Computed values

We ran r²SCAN on TaNiPd2 [I4/mmm, no. 139] and found that its optical dielectric constant (real part, 633 nm) is 19 and its imaginary part of the dielectric function at 633 nm is 30.
We ran r²SCAN on La2Pd4GaP3 [P-4m2, no. 115] and found that its K0 is 126 GPa.
We ran r²SCAN on LaCu2Sn [P63/mmc] and found that its shortest Cu–Sn bond length is 2.71 Å and its shortest La–Cu bond length is 3.05 Å.
When Mg2Ti3O8 [C2/m, no. 12] is calculated with r²SCAN, the shear modulus is 45.3 GPa, the Young modulus is 124 GPa, the Poisson's ratio is 0.37, the density is 3.77 g/cm³, the incompressibility K is 153 GPa and the universal elastic anisotropy index is 9.1.
When C-type gallium metaphosphate is calculated with HSE, the calculated E_gap is 7.29 eV.
We ran r²SCAN + spin-orbit coupling on Na4UO2(CO3)3 [Cc] and found that its Eg (r2SCAN+SOC) is 2.35 eV.
When Co2SnAs [P21/c, no. 14] is calculated with r²SCAN, the n(Co 3d) per atom summed over filled states is 8.0, the occupied Co 3d band center relative to the Fermi level is -1.95 eV, the n(Sn 5s) per atom summed over filled states is 1.5, the occupied Sn 5s band center relative to the Fermi level is -7.88 eV, the n(Sn 5p) per atom summed over filled states is 2.7 and the occupied Sn 5p band center relative to the Fermi level is -3.88 eV.
When AgCu4Al3 [Pmma, no. 51] is calculated with GGA-PBEsol, the near-Fermi-level density of states (DOS, window half-width ≈ 0.4 eV) is 0.241 states/eV per atom.
When diaspore (AlO(OH)) [Pnma] is calculated with vdW-DF-cx, the elastic stiffness coefficient c33 is 267 GPa, the elastic stiffness coefficient c44 is 93.4 GPa and the elastic stiffness coefficient c66 is 127 GPa.
We ran r²SCAN+U on CrVO3 [R3c, no. 161] (at 600 K) and found that its lattice thermal conductivity (κl) along [100] is 12 W/m·K, its LTC along the b-axis is 12 W/m·K and its lattice thermal conductivity κl in the c direction is 13 W/m·K.
We ran r²SCAN, against HSE06's band edges on interstitial Cl in BaSi5BO2N7 [P1] and found that its EC − ED is 3.32 eV, its EA − EV is 2.38 eV and its trap depth of the deepest defect level, relative to the nearest band edge is 2.38 eV.
We ran r²SCAN+rVV10 on Na5WSbSe8 [I-4m2, no. 119] and found that its cell volume per atom is 26.7 Å³ per atom.
We ran r²SCAN on the (1 0 1) surface of Hg2SnSiP4 [I-4, no. 82] (a half layer of P termination above Hg, from the bulk band edges) and found that its surface ionization energy is 5.64 eV.
We ran r²SCAN on β-ZrSi [Cmcm] and found that its longest Si–neighbour distance in the first coordination sphere is 2.911 Å.
As measured, NbIr3 (Pm-3m) has a volume of 14.75 Å³/atom (diffraction). When NbIr3 [P63/mmc, no. 194] is calculated with GAM, the cell volume per atom is 14.9 Å³ per atom.
We ran r²SCAN+rVV10 on V2MoCrN4 [P-6m2] and found that its cell volume per atom is 8.8 Å³ per atom.